Values from experiment

According to lab measurements, HgBr2 (Cmc21, 12 atoms per cell, diffraction) has a unit cell volume of 393 Å³.
According to lab measurements, NaLaP2H4CO7 (P21/c, Z = 4, 298 K, diffraction) has a unit cell volume of 703 Å³.
According to lab measurements, RhNiAs (tetragonal, Cu2Sb type, P4/nmm, 6 atoms per cell) has a unit cell volume of 78 Å³.
In the laboratory, Cs3Au2Br11 (P21/c, Z = 4, diffraction) shows a unit cell volume of 2280 Å³.
In the laboratory, IrF3 (VF3 type, R-3c, hexagonal axes, 24 atoms per cell) shows a unit cell volume of 291 Å³.
In the laboratory, NbN (hexagonal, P63/mmc, Z = 4) shows a unit cell volume of 86 Å³.
According to lab measurements, SrSO4 (Pnma, Z = 4, single crystal, single-crystal X-ray diffraction) has a unit cell volume of 307 Å³.
According to lab measurements, V3Si (Pm-3n, 8 atoms per cell, diffraction) has a unit cell volume of 105 Å³.
According to lab measurements, Ga4Li5 (trigonal, P-3m1, Z = 1, X-ray diffraction) has a unit cell volume of 137 Å³.
According to lab measurements, CuBr (γ, zincblende, F-43m, 8 atoms per cell, 293 K) has a unit cell volume of 183 Å³.
In the laboratory, CO2N2Cl (P21/c, 48 atoms per cell, 150 K, diffraction) shows a unit cell volume of 692 Å³.
In the laboratory, Nd3BWO9 (hexagonal distorted kagome, P63, Z = 2, single crystal, X-ray diffraction refinement) shows a unit cell volume of 359 Å³.